* Ba8NiRh2 [C2/m, No. 12]: r2SCAN+rVV10 hull distance 78 meV per atom, atomisation energy per atom 3.20 eV per atom, D_calc 4.55 g/cm3
* AgAl3La2 [Cm, No. 8]: r2SCAN average interband contribution to Im(ε) in the 800–2500 nm range 40
* orthorhombic SnTi3: r2SCAN lattice parameter a 5.734 Å, length of lattice vector b 10.49 Å, c 4.736 Å, D_calc 6.116 g/cm3, average nearest-neighbor distance 2.819 Å, distance from tin to the closest atom in its first coordination shell 2.866 Å [measured: a = 5.87, b = 10.37, c = 4.76 Å (93 K, powder X-ray diffraction, on the paper's own axes); SnTi3 (P63/mmc): density 6 g/cm³]
* HfN5Sc5 [C2/m, No. 12]: phonons alone in PBEsol, at 300 K electronic mean free path ℓ at room temperature 10.7 nm
* Ag2H12N4O4S [P-42_1c, No. 114]: r2SCAN+rVV10 single-crystal elastic constant C11 40.8 GPa, single-crystal elastic constant C12 22.3 GPa, single-crystal elastic constant C13 26.3 GPa, single-crystal elastic constant C33 58.7 GPa, single-crystal elastic constant C44 10.3 GPa, single-crystal elastic constant C66 13.1 GPa [measured: C11 34.09 GPa (single crystal, 293 K), C12 18.96 GPa (single crystal, 293 K), C13 18.3 GPa (single crystal, 293 K), C33 42.57 GPa (single crystal, 293 K), C44 7.9 GPa (single crystal, 293 K), C66 11.6 GPa (single crystal, 293 K)]
* Mg8Ni2In [C2/m]: r2SCAN worst-axis ρ0λ 18.7 ×10⁻¹⁶ Ω m²
* Cs8In2O7 [P2_1/c, No. 14]: r2SCAN+rVV10 single-crystal elastic constant C44 12.0 GPa, single-crystal elastic constant C55 9.3 GPa, single-crystal elastic constant C66 11.1 GPa, single-crystal elastic constant C15 2.4 GPa, single-crystal elastic constant C25 -0.4 GPa, single-crystal elastic constant C35 0.6 GPa
* AlLa2Ni2 [P4/mbm, No. 127]: r2SCAN plasma energy ħω_p 3.55 eV, rms Fermi velocity ⟨v_F²⟩^(1/2) 3.77 ×10⁵ m/s, resistivity–mean free path product (ρλ) 15.8 ×10⁻¹⁶ Ω m², min. plasma freq. 3.24 eV, largest principal plasma frequency 4.11 eV, product of bulk resistivity and mean free path (ρ0λ) along the optimal axis 12.3 ×10⁻¹⁶ Ω m²
* Cd2Pb4Se5Te [P-3m1, No. 164]: PET-MAD-S 1.6 (machine-learned potential) (remark: without LO-TO splitting) highest optical phonon frequency at Γ 155 cm-1
* Rb2Se4SrZr [P2/m, No. 10]: r2SCAN+rVV10 m*h,b 0.29 m0, effective mass of holes at 3° to the a-axis 0.89 m0, hole effective mass at 3° from the c* axis 2.5 m0
* CaCo5O10 [C2/c, No. 15], temperature: 300: Boltzmann equation in r2SCAN+U (remark: without scattering by spins) orientation-averaged phonon thermal conductivity at room temperature from r²SCAN+U Boltzmann transport calculations 22.36 W/m·K, lattice thermal conductivity κl along the lowest-conductivity direction, calculated with r²SCAN+U at room temperature 2.52 W/m·K, maximum-to-minimum directional phonon thermal conductivity ratio at room temperature from r²SCAN+U 15.7
* Ba3Ga4O9 [P-1], (100) surface, ending in O over Ba, Ba, O and O: r2SCAN vertical relaxation of surface oxygen (negative towards the centre of the slab) -0.09 Å
* rhombohedral AgBiSe2 [R-3m], holes: r2SCAN with spin–orbit coupling (remark: The undoped crystal's own electrons and holes change the coefficient by 10 μV/K or more up to 10¹⁸ per cm³ at 300 K, up to 10¹⁹ at 600 K and up to 10²⁰ at 900 K, and the second set's often at heavier doping and lower temperature too. Those values hang on the gap, and on giving electrons and holes the same relaxation time. r2SCAN usually makes a gap too narrow. HSE06 gives these bands a gap of 0.38 eV) Seebeck coefficient α for a doping density of 1e+18/cm³ at room temperature 522 uV/K, Seebeck coefficient α for a doping density of 1e+19/cm³ at room temperature 372 uV/K, Seebeck coefficient α for a doping density of 1e+20/cm³ at room temperature 196 uV/K, Seebeck coefficient α for a doping density of 1e+21/cm³ at room temperature 70 uV/K
* L12 FeNi3, isolated Pd impurity: r2SCAN (remark: it replaces Ni; with a chemical potential of -0.16 eV for the replaced atom) enthalpy of solution from the pure element 0.14 eV
* CdN2Si [I-42d, No. 122], ε_biax = -2.25% in the (001) plane: vdW-DF2 strain energy per atom 8.730 meV per atom, mean in-plane stress (negative in compression) -4.936 GPa
* cubic ZnGa2O4(110)/cubic FeCo(110) interface: r2SCAN+rVV10 (remark: this method missed its lab check) bulk static εzz of the film material (z along the film normal) 10.5, surface-normal component of the film material's bulk electronic dielectric tensor 3.87